First-principles data

formula & symmetry & system & method & remark & result & measured \\
\hline
Pt2Si & I4/mmm & - & DFT (r2SCAN) & - & density of states within about 0.2 eV of the Fermi energy 0.234 states/eV per atom; ⟨v$_F$⟩ 11.19 10⁵ m/s & - \\
ZnGeN2 & R-3m & -2.4% biaxial strain in the (0001) plane & PET-MAD-S 1.6+D3(BJ) (machine-learned potential) & without LO-TO splitting & highest phonon wavenumber at q = 0 (without LO–TO splitting) 715 cm-1 & unstrained ZnGeN2 (Pna21): highest zone-centre phonon 785.9 cm⁻¹ (single crystal, polarized micro-Raman) \\
PdTl$_2$Cl$_4$ & P4/mmm & - & hybrid DFT (HSE06) & - & calculated E$_g$ 2.09 eV & - \\
MgLiSb & Pnma & - & DD-RSH-CAM with spin-orbit coupling & - & calculated E$_g$^dir − E$_g$ (DD-RSH-CAM) 0.53 eV & - \\
Be$_2$NiCo & Fm$\bar{3}$m & - & DFT (r2SCAN) & - & ρ 6.60 g/cm3; signed distance to the hull of all other phases (positive above) -4 meV atom⁻¹; energy of cohesion 4.60 eV/atom; DOS at the Fermi level 0.33 per eV per atom & - \\
Hg$_7$Br$_4$ & C2/m & - & r²SCAN+D4 & - & ρ 7.65 g/cm3; signed distance to the hull of all other phases (positive above) 63 meV atom⁻¹ & - \\
CdAuZr & P$\bar{6}$2m & - & DFT (r2SCAN) & - & heat of formation -0.42 eV/atom & - \\
BaLiPo$_3$ & Cmcm & - & r²SCAN+rVV10 & - & atomic volume 34.5 Å3/atom & - \\
LuNi5 & P6/mmm & - & DFT (r2SCAN) & - & maximum magnetic moment on an individual atom 0.52 μB; net magnetization 0.29 T; spin polarization ratio at the Fermi energy (absolute value) 52 %; energy by which FM order is favored over the best competing order 27 meV per magnetic atom & - \\
RuFeY$_2$O$_7$ & Imma & - & r²SCAN+U & - & net magnetization 0.18 μB per atom & - \\
Li6Ba2Au & Cmcm & - & r²SCAN+rVV10 & - & ρ 3.39 g/cm3; signed distance to the hull of all other phases (positive above) 13 meV atom⁻¹; energy of cohesion 2.16 eV/atom; DOS at the Fermi level 0.51 per eV per atom & - \\
antifluorite Li$_2$Te & - & - & hybrid DFT (HSE06) & - & atomic volume 22.7 Å3/atom & volume 22.93 Å³/atom (diffraction) \\
YBaLiSe$_3$ & Cmcm & - & r²SCAN+rVV10 & - & net magnetization 0.00 μB per atom & - \\
MoCrGe2S2 & P2/m & - & DFT (r2SCAN) & not the ground state & net magnetization 0.25 μB per atom & - \\
Cu2ZnSiSe4 & I-4 & Au substituting for Zn, 1 in 4 & DFT (PBEsol) & - & substitution energy 1.62 eV & - \\
PbB$_2$O$_3$F$_2$ & P3 & - & r²SCAN+rVV10 & - & heat of formation -2.58 eV/atom & - \\
β-NaN$_3$ & - & (0001) in-plane biaxial strain of -0.8% & DFT (r2SCAN) & - & calculated minimum direct energy gap 4.838 eV & - \\
LiAuIn4 & I4/mcm & - & DFT (r2SCAN) & - & heat of formation -0.27 eV/atom & - \\
cadmium-doped InP with a dopant concentration of 1×10¹³ cm⁻³ under an applied strain of +0.6% & - & - & VASP (r²SCAN) & the next with an even envelope & energy separation to the next level 28.2 meV & - \\
Mo$_2$TaNb & Fm$\bar{3}$m & - & DFT (PBEsol) & - & bulk modulus 242 GPa & - \\
V$_2$NaF$_6$ & Pmn2$_1$ & - & r²SCAN+U & - & net magnetization 0.56 μB per atom & - \\
MgGa2S4 & I-4 & - & hybrid DFT (HSE06) & - & calculated E$_g$ 3.97 eV & - \\
Ag$_{15}$Mn$_2$O$_3$ & Cm & - & DFT (r2SCAN) & - & net magnetization 0.00 μB per atom & - \\
MoCeC$_2$ & Pnma & - & DFT (r2SCAN) & - & ρ 7.99 g/cm3; signed distance to the hull of all other phases (positive above) -19 meV atom⁻¹; energy of cohesion 6.54 eV/atom; DOS at the Fermi level 0.40 per eV per atom & - \\
Ir$_4$YLa & R$\bar{3}$m & - & DFT (r2SCAN) & - & ρ 14.93 g/cm3; signed distance to the hull of all other phases (positive above) 23 meV atom⁻¹; energy of cohesion 6.90 eV/atom; DOS at the Fermi level 0.39 per eV per atom & - \\
Al$_5$GaP$_6$ & Pmm2 & - & DFT (PBE) & - & static dielectric constant ε$_0$ 10.8 & - \\
PtGeTe$_2$Br$_2$ & P3m1 & - & r²SCAN+rVV10 & - & ρ 6.62 g/cm3; signed distance to the hull of all other phases (positive above) 47 meV atom⁻¹; energy of cohesion 3.49 eV/atom & - \\
AlNiCuTa & P4mm & - & SevenNet-0 (machine-learned potential) & doubtful: it relaxed to a cell whose proportions differ from the given one's by over 8% & atomic volume 13.9 Å3/atom & - \\
CrZrP & Pnma & - & DFT (r2SCAN) & - & net magnetization 0.00 μB per atom & - \\
SiGe & P-6m2 & -1.2% biaxial strain in the (10-10) plane & WC & - & atomic volume 21.0 Å3/atom & - \\
BeNb$_2$Zr$_3$Si$_3$ & P6$_3$/mcm & - & DFT (r2SCAN) & - & net magnetization 0.00 μB per atom & - \\
CuMn$_3$Ti$_4$ & Im$\bar{3}$m & double counting: fixed, kelvin: 600 & PBEsol+DMFT at 600 K with a fixed double counting & - & magnetic-ion PDOS normalized to the total DOS at the poorer DMFT gap edge (0 when the gap is absent or determined by a wide band) 0.0 %; average long-lived magnetic moment of the Mn atoms from DMFT 0.5 μB & - \\